crystal	space group	case	lab value	theory	remark	result
orthorhombic Y2Al intermetallic	Cmcm	-	-	r²SCAN	-	avg. Bader charge (Al) -1.76 e
tetragonal ordered PbSe0.5Te0.5	P4/nmm	biaxially strained by +2.4% in the (001) plane, cell otherwise fixed	-	GFN1-xTB (tight binding)	without LO-TO splitting	highest optical phonon frequency at Γ 172 cm⁻¹
monoclinic potassium cerium vanadium sulfide K2Ce2VS6	C2/m	-	-	r²SCAN+rVV10	-	Js 0.12 T
triclinic C20H15N3O	P-1	-	-	r²SCAN+rVV10	-	Vzz(O) -14.7 ×10²¹ V/m²; electric field gradient asymmetry η at the oxygen nucleus 0.31; absolute value of the nuclear quadrupole coupling constant of oxygen 9.09 MHz; highest O NQR frequency 2.68 MHz
monoclinic zinc lead phosphide ZnPbP8	P21/m	-	-	HSE	-	computed Eg 0.59 eV
y-Y2Si2O7	-	aluminum atom occupying a silicon lattice site, 2e site (0.15, 0.25, 0.57)	-	r²SCAN with HSE06 band edges	further charges may be stable	(0/−1) thermodynamic transition level above the valence band edge 1.62 eV; (0/−1) thermodynamic transition level below the conduction band edge 5.45 eV
monoclinic SrTaO2N	Cc	-	-	r²SCANh, of the electrons alone, at long wavelengths	-	birefringence δ 0.310; refractive index (RI) 2.378
rhombohedral Sc3PdZn8 intermetallic	R3m	-	-	r²SCAN	-	3d-projected local density of states at the Fermi level per eV per scandium atom 1.18; 4d-projected local density of states at the Fermi level per eV per palladium atom 0.16; 3d-projected local density of states at the Fermi level per eV per zinc atom 0.013
CrCoAs2	Pmn21	-	-	r²SCAN	-	(ρλ)_max (worst transport axis) 25.8 ×10⁻¹⁶ Ω m²; spin polarisation of the current 43 %
cubic BaPdZn intermetallic	P213	-	-	r²SCAN	-	L* (CIELAB colour) 76; redness (a*) 5; CIELAB b* 3; CIE 1976 a,b chroma 5
hexagonal magnesium aluminum oxide Mg2Al2O5	P63/mmc	-	-	GGA-PBEsol	-	second-order elastic constant C13 99.63 GPa; second-order elastic constant C33 301.4 GPa; second-order elastic constant C44 49.42 GPa; median optical excitation energy 10.79 eV; Hill-averaged Poisson ratio 0.355; longitudinal sound velocity vl (polycrystalline) 8.622 km s⁻¹
LaRuPbSi	P21/m	-1% uniaxial strain along [010]	-	r²SCAN+SOC	-	density of states within about 0.2 eV of the Fermi energy 0.401 states/eV per atom
tetragonal Fr2MoOI5	I4mm	-	-	GGA-PBEsol	not the ground state; without LO-TO splitting	highest optical phonon frequency at Γ 963 cm⁻¹
C6H18B10O2	P-1	-	-	r²SCAN+rVV10 shifted to the HSE06 gap	-	static index of refraction (electronic only) 1.70; optical permittivity ε_opt 2.90; n at 589 nm 1.72; optical anisotropy Δn in the long-wavelength limit 0.043; birefringence at 589 nm 0.045; Abbe no. 53
amorphous ZrO2 covered by crystalline Nb3YN4, with 7 O/nm² at the interface	-	-	-	r²SCAN with HSE06 band edges	a learned potential made the glass; doubtful	p-type Schottky barrier 3.243 eV
orthorhombic americium vanadium oxide AmVO4	Fddd	-	-	r²SCAN	-	largest sphere-integrated spin magnetic moment 5.42 μ_B
Cu4SnP10	R3m	-	-	r²SCAN	-	specific heat (300 K) 0.471 J/g·K
CrNi5C2N2	Cm	at 6 GPa	-	r²SCAN	-	computed Eg 0.00 eV
tetragonal lanthanum ruthenium aluminum boride LaRu2Al2B	P4/mmm	-	volume = 16.73 Å³/atom (295 K, diffraction)	r²SCAN	-	ZPE-induced relative change in equilibrium volume 0.46 % of volume; volume V at T = 300 K 16.95 Å^3/atom; density at 300 K 6.63 g/cm³; B_static 134 GPa; bulk modulus K at T = 0 K 132 GPa; bulk modulus K at T = 300 K 130 GPa
triclinic niobium iodide NbI5	P-1	-	a = 7.591, b = 10.322, c = 6.977 Å (X-ray diffraction, on the paper's own axes)	DFT-LDA	-	unit-cell edge length a 6.818 Å; unit-cell parameter b 7.351 Å; unit-cell parameter c 9.994 Å; α 108.80 degrees; beta 90.80 degrees; angle between the a and b axes 116.64 degrees
tetragonal gold indium selenide AuInSe2	P42/m	-	-	r²SCAN+rVV10	-	convex hull distance ΔE_hull 64 meV atom⁻¹; cohesive energy per atom 3.34 eV atom⁻¹; D_calc 6.46 g/cm³; SOC-corrected formation energy -0.365 eV atom⁻¹
Ni3In	Pm-3m	(311) surface, 6.7 Å film	-	PET-OMat-S (machine-learned potential)	-	γ_surf 1.63 J/m²
tetragonal LaAg2PuO2Te2	P4mm	-	-	r²SCAN	-	Vzz(O) 0.92 ×10²¹ V/m²; electric field gradient asymmetry η at the oxygen nucleus 0.01; absolute value of the nuclear quadrupole coupling constant of oxygen 0.571 MHz; highest O NQR frequency 0.171 MHz
CrFe6Ge	P4/mmm	(001) surface, ending in 2 Fe over CrFe and, on the other side, ending in FeGe over 2 Fe	-	r²SCAN	-	surface energy γ̄ (mean of top and bottom surfaces) 2.03 J/m²; mean direction-averaged surface stress (tensile positive) 2.2 N/m
cubic lithium copper zirconium telluride LiCu3ZrTe4	P-43m	-	-	HSE	-	unit-cell edge length a 6.203 Å; D_calc 5.561 g/cm³; average nearest-neighbour interatomic distance 2.682 Å; shortest Li–X distance (X in the first shell) 2.675 Å; longest Li bond length in the first coordination shell 2.675 Å
InCuSe2	R-3m	on the lattice of YCuSe2	unstrained InCuSe2 (I-42d): highest zone-centre phonon = 212 cm⁻¹ (unpolarised far-infrared reflectivity)	PET-MAD-S 1.6 (machine-learned potential)	without LO-TO splitting	highest optical phonon frequency at Γ 289 cm⁻¹
monoclinic Mg3In8 intermetallic	C2/m	-	-	r²SCAN	-	rigidity modulus 9.4 GPa; Young's modulus (Y) 26.5 GPa; transverse contraction ratio 0.40; D_calc 6.17 g/cm³; incompressibility K 44.8 GPa; universal anisotropic index 0.17
TiAl3(101) grown on Zn2SiO4(11-20)	-	-	-	r²SCAN+rVV10	-	minimum atom–atom distance between film and substrate 1.81 Å; interface dipole (ID) -1.37 eV
rhombohedral ordered Rb0.5K0.5SnBr3	R3	-	-	r²SCAN+rVV10 shifted to the HSE06 gap	-	direct optical absorption onset E_onset at 1 μm⁻¹ 2.76 eV; computed optical absorption onset relative to Eg 0.01 eV; direct optical absorption onset E_onset at 10 μm⁻¹ 3.12 eV; direct-transition absorption coefficient α(589 nm) 0.00 per μm; ideal PCE at 0.5 μm absorber thickness (direct transitions only) 7.5 %
monoclinic barium iron cobalt oxide Ba4FeCoO6	C2/m	-	-	r²SCAN+rVV10	-	heat of formation -2.40 eV atom⁻¹
HfPdZn	Cmcm	-	-	r²SCAN	-	heat of formation -0.58 eV atom⁻¹
wurtzite GaN	-	fluorine interstitial paired with an arsenic atom occupying a nitrogen lattice site	-	r²SCAN	As_N–F_i can rearrange into a lower defect	metastable (0/−1) thermodynamic transition level above the valence band edge 0.92 eV